Values from experiment

compound & method & unit cell volume [Å³] \\
\hline
Be3Al2Si6O18 (P6/mcc, Z = 2) & experiment & 678.8 \\
Sc2Cl2C (1T, P-3m1, Z = 1) & experiment & 88.63 \\
CeCu5Sn (Pnma, 28 atoms per cell, single crystal, single-crystal diffraction) & experiment & 446.6 \\
ThSi2 (AlB2 type, P6/mmm, 3 atoms per cell, high-temperature phase) & experiment & 61.13 \\
Cd3As2 (Zn3P2 type, P42/nmc, Z = 8) & experiment & 1017 \\
NdPt5 (P6/mmm, Z = 1, quoted from Pearson's handbooks) & experiment & 108.8 \\
S (rhombohedral, S6 rings, R-3, hexagonal axes, 18 atoms per cell, 298 K, X-ray diffraction) & experiment & 433.8 \\
LiVS2 (P-3m1, Z = 1, diffraction) & experiment & 60.74 \\
CeIrSi3 (BaNiSn3 type, I4mm, 10 atoms per cell) & experiment & 175.6 \\
Fe (α, Im-3m, 2 atoms per cell) & experiment & 23.64 \\
Cu4Sn7S16 (R-3m, hexagonal axes, 81 atoms per cell) & experiment & 1695 \\
HgCr2S4 (spinel, Fd-3m, Z = 8) & experiment & 1072 \\
SmFeO3 (Pnma, Z = 4, 295 K, powder XRD) & experiment & 232.9 \\
Ti2GaC (MAX phase, P63/mmc, Z = 2) & experiment & 110.4 \\
FeGe (cubic FeSi-type, P213, Z = 4) & experiment & 103.1 \\
Sb2S3 (Pnma, Z = 4, 225 K, diffraction) & experiment & 486.7 \\